First-principles data

compound & space group & functional & result & lab value \\
\hline
MgRuSn$_{4}$ & No. 140 & rev-vdW-DF2 & net magnetization 0.00 μB/atom & - \\
pyrite-type SnO2 & Pa-3 & GGA-PBE & B$_{0}$ 191 GPa & bulk modulus = 246 GPa (powder, multi-anvil X-ray diffraction) \\
LuIr$_{2}$BeB & No. 129 & r²SCAN & net magnetization 0.00 μB/atom & - \\
ScInO2 & R3m & r2SCAN+rVV10 & volume per atom 14.8 Å³/atom & - \\
NbWMo & No. 156 & GGA-PBEsol & DOS within ~0.4 eV of E$_{F}$ 0.510 states/eV per atom & - \\
ErFeSi & No. 129 & GGA-PBE & B$_{0}$ 104 GPa & - \\
Y$_{2}$Ta$_{3}$Si$_{2}$B$_{2}$ & No. 14 & GGA-PBE & net magnetization 0.00 μB/atom & - \\
PtSi2As2 & P21/c & r2SCAN+rVV10 & formation enthalpy -0.26 eV/atom & - \\